Formula; Symmetry; System; measured; Functional; Remark; Result
RaLaMgRuO₆; I4̄; -; -; DFT-r2SCAN; -; "Vzz at the Mg nucleus 0.20 ×10²¹ V/m²; quadrupole asymmetry parameter for magnesium 0.30; magnitude of CQ(Mg) 0.962 MHz; highest pure quadrupole resonance frequency of magnesium 0.284 MHz; Vzz at the Ru nucleus -0.77 ×10²¹ V/m²; quadrupole asymmetry parameter for ruthenium 0.12"
indium antimonide; P4₂/mnm; -; -; r²SCAN+rVV10; -; "⟨V_Bader⟩(In) 28.6 Å3; ⟨V_Bader⟩(Sb) 44.4 Å3"
BaLaAlO₄; P2₁/m; -; -; DFT-r2SCAN; -; "magnitude of CQ(La) 61.7 MHz; highest pure quadrupole resonance frequency of lanthanum 12.2 MHz; Vzz at the Al nucleus -1.10 ×10²¹ V/m²; quadrupole asymmetry parameter for aluminum 0.46; magnitude of CQ(Al) 3.89 MHz; highest pure quadrupole resonance frequency of aluminum 1.13 MHz"
Sc₂Pd₁₂Ge₇; P6̄; -; -; DFT-r2SCAN; -; "partial DOS of Sc 3d states at EF per eV and Sc atom 0.83; partial DOS of Pd 4d states at EF per eV and Pd atom 0.15; partial DOS of Ge 4s states at EF per eV and Ge atom 0.033; partial DOS of Ge 4p states at EF per eV and Ge atom 0.27"
AuSb2As2; C2/m; -; -; r²SCAN+rVV10; -; "hyperbolic spectral bandwidth Δ(ħω) 0.66 eV; mean imaginary part of the interband dielectric function from 800 to 2500 nm 59"
Y3CuSe2; C2/m; -; -; DFT-r2SCAN; -; "elastic shear modulus 36.0 GPa; Young's modulus (Y) 92.8 GPa; Poisson's ratio ν 0.29; ρ_calc 5.66 g/cm³; B 72.9 GPa; universal anisotropy 1.1"
Rb₄BiH; Cmcm; -; -; DFT-HSE06; -; theoretical electronic band gap 1.1 eV
AgCu2VSe4; P-42m; -; -; DFT-r2SCAN; -; "formation energy relative to the convex hull 0.0 meV per atom; E_coh 3.70 eV/atom; ρ_calc 5.21 g/cm³"
Zr3Bi; P63/mmc; no spin; -; DFT-r2SCAN; -; average volume per atom 23 Å³/atom
In₂Te₂Se; Cc; -; -; r²SCAN+rVV10; -; formation energy per atom -0.5 eV/atom
ErSi; Pnma; -; -; DFT-r2SCAN; -; mean imaginary part of the interband dielectric function from 800 to 2500 nm 18
SrSnGe; P6₃/mmc; -; -; DFT-r2SCAN; -; DOS at EF 0.13 per eV per atom
V₃W(PO₄)₆; P1; -; -; r²SCAN+U; -; ρ_calc 3.39 g/cm³
Li₂CaCdSb₂; Pmc2₁; -; -; DFT-r2SCAN; -; "electron effective mass me* along the a direction 0.43 mₑ; b-axis electron effective mass 0.78 mₑ; electron mass parallel to the c-axis 1.1 mₑ"
InOBr; Pmmn; on the lattice of TlOBr; -; rev-vdW-DF2; -; bulk elastic modulus 21 GPa
dicobalt boride; I4/mcm; dilute Fe impurity; -; DFT-r2SCAN; it replaces Co; "E_sol at the solubility limit 0.31 eV; volume change 1.1 Å³ per solute atom; solute magnetic moment 2.7 Bohr magnetons"
nickel disilicide; Pnnm; -; NiSi2 (Fm-3m): volume = 13.17 Å³/atom (diffraction); MS-PBEl; -; average volume per atom 13 Å³/atom
Ba2Ir2GaSn3; Cm; -; -; DFT-r2SCAN; -; "4p orbital population per Ga atom (occupied states) 2.3; Ga 4p-band center vs. EF (occupied states) -2.99 eV; 5s orbital population per Sn atom (occupied states) 1.5; Sn 5s-band center vs. EF (occupied states) -7.38 eV; 5p orbital population per Sn atom (occupied states) 2.9; Sn 5p-band center vs. EF (occupied states) -2.89 eV"
amorphous Zn80Al20 oxide; -; -; -; r²SCAN with HSE06's shift; a learned potential made the glass; n at 633 nm 1.928
C₁₅H₁₂O₅; P1̄; -; -; r²SCAN+rVV10; -; "hole mass 16° off [110] 5.7 mₑ; hole mass 11° off [11̄0] 16 mₑ; hole mass 3° off the ab-plane normal 42 mₑ"
Hf₂TiGa; P4/mmm; -; -; DFT-r2SCAN; -; theoretical Eg (with SOC) 0.00 eV
Cs₂CrH₄F₁₀; P2₁/c; -; -; r²SCAN+U; -; "formation energy relative to the convex hull 0.0 meV per atom; ρ_calc 3.42 g/cm³"
tin(IV) sulfate; C2/c; -; -; DD-RSH-CAM with spin-orbit coupling; -; theoretical lowest direct band-to-band transition energy minus band gap in DD-RSH-CAM 0.00 eV
manganese ditelluride; P3̄m1; -; -; LDA (VWN); -; net magnetic moment μ 1.0 μB per atom
CoPtSn4; P4/mmm; -; -; DFT-r2SCAN; -; "avg. Bader charge (Co) -0.50 e; avg. Bader charge (Pt) -1.31 e; avg. Bader charge (Sn) 0.45 e"
Sc₃NiRh₂Sn₃; P6̄2m; -; -; DFT-r2SCAN; -; "free-carrier plasma frequency 3.15 eV; root-mean-square Fermi velocity 4.97 ×10⁵ m/s; ρλ 26.3 ×10⁻¹⁶ Ω m²; ħω_p,min 2.08 eV; maximum plasma energy ħω_p 4.59 eV; electrical resistivity times electron mean free path (ρ·λ) for transport along the best axis 14.2 ×10⁻¹⁶ Ω m²"
In₃Te₄; R3̄m; -; -; r²SCAN+rVV10; -; "pressure derivative of the highest mode frequency 1.1 cm-1/GPa; Grüneisen parameter of the highest-frequency mode 0.20; smallest Gruneisen parameter of phonon modes at 50 cm-1 and above 0.2; bulk modulus B 30 GPa"
pyrochlore Lu2V2O7; Fd-3m; -; -; r²SCAN+U; -; "hole effective density of states (Nv) at 300 K 1.5e+21 per cm³; energy separation to the next valence band of the same spin 0.00 eV; magnitude of the VBM offset between spin channels 1.12 eV"
Au9In3Bi2Sb; R3; -; -; SevenNet-l3i5 (machine-learned potential); -; average volume per atom 23 Å³/atom
Ca₂BN₂F; Pnma; at 300 K; -; DFT-r2SCAN; -; "phonon frequency below which 50% of the heat is carried 84 cm^-1; phonon frequency below which 90% of the heat is carried 197 cm^-1"
sulphur dioxide; Aea2; -; SO2 (Aea2): refractive index = 1.48 (film, at 670 nm, 85 K, two-angle laser interferometry); G0W0+BSE; -; "EB of the lowest-lying direct exciton 3.637 eV; optical gap (lowest bright exciton) 4.000 eV; index of refraction n at a wavelength of 589 nm accounting for electron-hole attraction 1.563"
LiRh(SO₄)₂; C2/m; -; -; DFT-HSE06; -; theoretical electronic band gap 3.4 eV